| Compound | Space group | System | Theory | Result | experiment |
|---|---|---|---|---|---|
| monoclinic MoF5 | No. 12 | - | r2SCAN+U+rVV10 | V/N 13.3 Å³ per atom | volume 14.65 Å³/atom (diffraction) |
| cubic MnRuRhSb | No. 216 | - | r2SCAN | logarithmic volume derivative of the magnetic moment 0.18; bulk modulus B 199 GPa | - |
| tetragonal Ca4Sb2Te | No. 122 | p-type transport | HSE06 with spin–orbit coupling | absolute Seebeck coefficient S(T = 600 K) at doping level N = 1e+18 cm⁻³ 485 uV/K; absolute Seebeck coefficient S(T = 600 K) at doping level N = 1e+19 cm⁻³ 294 uV/K; absolute Seebeck coefficient S(T = 600 K) at doping level N = 1e+20 cm⁻³ 139 uV/K; absolute Seebeck coefficient S(T = 600 K) at doping level N = 1e+21 cm⁻³ 39 uV/K | - |
| La2Zr2O7(110)/cubic LaAlO3(110) | - | - | r2SCAN+rVV10 | work per unit area to separate the interface into two free surfaces 1.35 J m⁻²; minimum atom–atom distance between film and substrate 1.85 Å; interfacial dipole -0.561 eV | - |
| tetragonal Li3CaCuTe3 | No. 119 | - | r2SCAN+rVV10 | incompressibility 39 GPa | - |
| orthorhombic TiHfNbC3 | No. 44 | - | PBEsol | longitudinal wave velocity of the polycrystalline aggregate 7.845 km/s; aggregate shear-wave velocity V_S 4.770 km/s; Θ_D (elastic) 704.3 K | - |
| tetragonal Zr2Ru5GeB2 | No. 127 | - | r2SCAN | avg. Bader charge (Zr) 1.70 e; avg. Bader charge (Ru) -0.55 e; avg. Bader charge (Ge) 0.08 e; avg. Bader charge (B) -0.36 e | - |
| trigonal Ba3HfZr2O9 | No. 164 | - | HSE06 | calculated energy band gap 4.83 eV | - |
| monoclinic YGe | No. 11 | - | HSE06 | V/N 22.6 Å³ per atom | - |
| trigonal Ag2NiO3 | No. 164 | - | r2SCAN+U | lightness (L*) 77; a* value 9; CIE b* 71; C*_ab 71 | - |
| triclinic Cr2NbV3(PO4)6 | No. 1 | - | r2SCAN+U | energy above the ground-state hull 43 meV/atom; volumetric mass density 3.40 g/cm³ | - |
| hexagonal Y3Au2Cd3 | No. 189 | - | r2SCAN | total DOS at the Fermi energy calculated with SOC 0.72 per eV per atom | - |
| Sr3MgNb2O9 | P-3m1 | - | MPB, on r2SCAN with the gap of HSE06 | minimum pitch between two waveguides at 450 nm 732 nm | - |
| monoclinic RaSrSiS4 | No. 11 | - | r2SCAN+rVV10 | principal EFG component V_zz at the Ra site 12.9 ×10²¹ V/m²; EFG asymmetry (Ra) 0.27; principal EFG component V_zz at the Sr site -4.12 ×10²¹ V/m²; EFG asymmetry (Sr) 0.66; Sr quadrupolar coupling constant C_Q (absolute value) 30.4 MHz; Sr NQR frequency ν_NQR (highest line) 4.88 MHz | - |
| tetragonal In2MoO6 | No. 136 | 600 K | r2SCAN | phonon frequency at which cumulative κ_lat reaches 50% of the total 74 cm-1; phonon frequency at which cumulative κ_lat reaches 90% of the total 195 cm-1 | - |
| trigonal Ba3CdTa2O9 | No. 164 | Ta monovacancy (V_Ta) | r2SCAN with HSE06 band edges | (1+/0) defect level above the top of the valence band 0.91 eV; (1+/0) defect level below the bottom of the conduction band 4.18 eV; (0/1−) defect level above the top of the valence band 1.67 eV; (0/1−) defect level below the bottom of the conduction band 3.42 eV; (1−/5−) defect level above the top of the valence band 2.48 eV; (1−/5−) defect level below the bottom of the conduction band 2.61 eV | - |
| tetragonal LaMoO4 | No. 88 | - | r2SCAN+U | on-site magnetic moment m_Mo 0.46 Bohr magnetons | - |
| cubic Co7Cu | No. 225 | - | r2SCAN | V/N 10.9 Å³ per atom | - |
| zircon (ZrSiO4) | - | - | PBE+D3 | calculated smallest valence-to-conduction band separation at the same k-point 4.92 eV | - |
| Mg3CdTe3S | R3m | - | LDA | ΔE_f -0.82 eV/atom | - |
| monoclinic SrAu3Al3 | No. 11 | - | r2SCAN | calculated SOC-corrected band gap 0.00 eV | - |
| Sr2NiCmO6 | Fm-3m | - | r2SCAN+U | avg. Bader charge (Sr) 1.64 e; avg. Bader charge (Ni) 1.44 e; mean net Bader charge per curium atom 2.30 e; avg. Bader charge (O) -1.17 e | - |
| monoclinic InSbF6 | No. 12 | - | r2SCAN | volumetric mass density 4.06 g/cm³ | - |
| La3Rh7Zn2 | R-3m | - | r2SCAN | stiffness matrix element C11 223 GPa; stiffness matrix element C12 118 GPa; stiffness matrix element C13 98.7 GPa; stiffness matrix element C33 238 GPa; stiffness matrix element C44 34.7 GPa; stiffness matrix element C14 13.5 GPa | - |